Calculated properties

r2SCAN+rVV10 run on AgSn2Se3 (P-3m1) finished: width of the clear window above the lowest plasmon = 0.00 eV, width of the hyperbolic range of photon energy = 0.00 eV, chroma C* = 7, lightness L* = 73, redness a* = 6, yellowness b* = -2
r2SCAN+rVV10 run on P63/mmc Hf(0001) on R-3m Ba3V2O8(0001) (remark: this method failed a lab check: work of separation) finished: work of separation = 1.15 J/m²
r2SCAN run on rhombohedral double perovskite Ba2BiTaO6 finished: calculated band gap = 2.9 eV [expt.: Ba2BiTaO6 (R-3): band gap = 3.2 eV (film, 40 nm, optical absorption)]
r2SCAN run on Ba2Zn6In (P-3m1) finished: quadrupole coupling size (Zn) = 6.00 MHz, highest NQR line (Zn) = 1.80 MHz, field gradient Vzz (In) = 7.23 ×10²¹ V/m², field gradient's asymmetry (In) = 0.00, quadrupole coupling size (In) = 135 MHz, highest NQR line (In) = 22.5 MHz